DFT results

According to DFT (r2SCAN), Mo5Al (Cmmm) (on the lattice of Ta5Al) has a nearest-neighbor distance averaged over all atoms of 2.821 Å and a Mo-site bond distance averaged over the first neighbor shell of 3.006 Å.
According to r2SCAN+rVV10, BP (R3m) has a mean atomic volume of 11.6 Å³/atom. Experimentally, BP (F-43m) has a volume of 11.77 Å³/atom (diffraction).
At the M11-L level, Mg3S4Se2Zn3 (P3m1, #156) shows a computed band gap of 2.34 eV.
According to DFT (r2SCAN), BaO6SbSrY (P222, #16) has a volumetric mass density of 6.06 g cm⁻³.
At the r2SCAN + SOC level, electron transport in Ba2CaO8P2 (C2/m, #12) shows an absolute Seebeck coefficient S(T = 300 K) at doping level N = 1e+18 cm⁻³ of -447 μV K⁻¹, an absolute Seebeck coefficient S(T = 300 K) at doping level N = 1e+19 cm⁻³ of -253 μV K⁻¹, an absolute Seebeck coefficient S(T = 300 K) at doping level N = 1e+20 cm⁻³ of -93 μV K⁻¹ and an absolute Seebeck coefficient S(T = 300 K) at doping level N = 1e+21 cm⁻³ of -24 μV K⁻¹.
According to DFT (r2SCAN), an excess electron self-trapped as a small polaron in takedaite (calcium orthoborate) (remark: the carrier may be free) has a stabilisation energy of the self-trapped state of 0.93 eV, an energy level below the conduction band minimum of 3.57 eV and a lattice deformation energy of 2.64 eV.
According to r2SCAN and r2SCAN+rVV10, In2Te3 (Cc) (remark: signs depend on the cell's orientation) has a Pockels tensor component r33 of 21.2 pm/V, a Pockels tensor component r13 of -8.51 pm/V, a Pockels tensor component r11 of 6.88 pm/V, a Pockels tensor component r51 of -3.58 pm/V, a Pockels tensor component r53 of 2.57 pm/V and a Pockels tensor component r23 of -2.42 pm/V.
According to DFT (r2SCAN), Al2CTe (I-42d, #122) has an energy above the convex hull of 103 meV per atom, a cohesive energy of 4.53 eV atom⁻¹, a volumetric mass density of 4.31 g cm⁻³ and a formation energy with SOC of -0.254 eV atom⁻¹.